Calculated properties

monoclinic Cd2OS (Cm, #8) was studied in DFT-r2SCAN, where its static k value equals 11.

A two-dimensional crystal of monoclinic SbVS4 (P2/m, #10) (1 ML) was studied in rev-vdW-DF2, where its energy of cleavage equals 0.3 J/m².

Within r2SCAN+U, triclinic MnFeTi2O6 (P1, #1) is found to have an energy offset ΔE to the next same-spin valence band of 0.39 eV.

tetragonal AgAuO2 (I4_122, #98) was studied in DFT-HSE06, where its calculated lowest direct bandgap equals 0.96 eV, its calculated E_g (with SOC) equals 0.50 eV and its calculated spin-orbit-corrected direct band-gap energy equals 0.92 eV.

Measurements on HfS1.2Se0.8 (alloy, CdI2-type layered hexagonal, P-3m1) find a band gap of 1.66 eV (300 K, optical absorption). Hf5S6Se4 (C2/m) was studied in HSE06+D3(BJ), where its calculated widest band gap in the vicinity of the Fermi level equals 1.524 eV and its calculated HOMO-LUMO energy gap ΔE_HL equals 1.524 eV.

Within DFT-r2SCAN, trigonal Ti2Pd3In (P-3m1, #164) is found to have a ρλ product along the least favorable axis of 24.8 ×10⁻¹⁶ Ω m².

Fe9Ti3O16 (Pnnm) was studied in r2SCAN+U, where its spin splitting between the valence band edges equals 0.03 eV and its width of the fully spin-polarized energy window above the CBM equals 0.49 eV.

tetragonal WFe3Si2 (P4/mmm, #123) (uniaxial strain ∥ [100]: -0.75%) was studied in DFT-r2SCAN, where its lowest optical phonon frequency at Γ (imaginary shown as negative) equals 131.2 1/cm.